Simulation summary

- rutile MnO2, transition: either: HSE06 fit to orders Curie–Weiss temperature ΘCW from a spin-model fit to HSE06 energies of magnetic orders -149 K [experiment: Curie-Weiss temperature -783 K (β (rutile), single crystal, Curie-Weiss fit above the Néel temperature, magnetic susceptibility)]
- BaZnOS in Cmcm: revTPSS calculated band-gap energy 2.31 eV [experiment: optical gap 3.9 eV (give or take 0.3, at an unstated temperature, by diffuse-reflectance spectroscopy)]
- Sc3AuC in I4/mcm: DFT (r2SCAN) volume-normalised absorption cross-section of a small spherical particle in water over 400–700 nm 14 μm²/μm³, volume-normalised absorption cross-section of a small spherical particle in water over 700–1350 nm 8.0 μm²/μm³
- YScMg in Cmcm: DFT (r2SCAN) shear modulus μ 21.4 GPa, elastic modulus 55.7 GPa, Poisson's ratio σ 0.30, density 3.27 g cm⁻³, K 47.0 GPa, universal anisotropy 5.2
- tetragonal PtO: DFT (r2SCAN) average atomic basin volume of platinum from Bader analysis 16.9 Å^3, average atomic basin volume of oxygen from Bader analysis 8.8 Å^3
- Na2MoO2Se2 in C2/c: DFT (PBEsol) (remark: doubtful) orientationally averaged effective hole mass (harmonic average) 1.601 m_0
- AgAl3As2Te2 in P-4m2: HSE06+SOC S_undoped(900 K) with DOS scattering -732 μV/K
- Pd9Pb in Cmmm, double counting: fixed, bands: pbesol, kelvin: 600: PBEsol+DMFT at 600 K with a fixed double counting magnetic-ion contribution to the states at the poorer edge of the DMFT gap (0 if there is no gap or a wide band sets it) 0.00 %
- AgGaSnSe4 in I-4: r2SCAN+rVV10 and r2SCAN 16 component of the elastic stiffness tensor in Voigt notation -0.4 GPa
- LiBa4W2N7 in P2/c: DFT (r2SCAN) calculated lowest direct bandgap including spin-orbit interaction 2.43 eV
- MnTiO4 in I-4m2: r2SCAN+U EFG tensor eigenvalue Vzz for Mn -1.32 ×10²¹ V/m², EFG asymmetry (Mn) 0.00, magnitude of the Mn quadrupole coupling constant 10.5 MHz, highest nuclear quadrupole resonance frequency of manganese 3.16 MHz, EFG tensor eigenvalue Vzz for Ti 0.54 ×10²¹ V/m², EFG asymmetry (Ti) 0.00
- La8Cu2Au in C2/m: DFT (r2SCAN) real part of the dielectric function at 633 nm -13, ε″(633 nm) 24
- Rb2KNpO5 in Immm: DFT (r2SCAN) energy separation between the two highest valence bands 0.09 eV
- BeSnCl4 in Pmn2_1: r2SCAN+rVV10 distance between the nearest beryllium and chlorine atoms 2.00 angstrom, distance between the nearest tin and chlorine atoms 2.72 angstrom
- Be2Zn3S3Te2 in R3m: DFT (r2SCAN) CBM effective mass 0.24 m_0
- HgC2NH8Br3 in P21/m: hybrid DFT (HSE06) calculated minimum vertical gap between the valence and conduction bands 3.89 eV, calculated SOC-corrected band gap 3.77 eV, calculated lowest direct bandgap including spin-orbit interaction 3.80 eV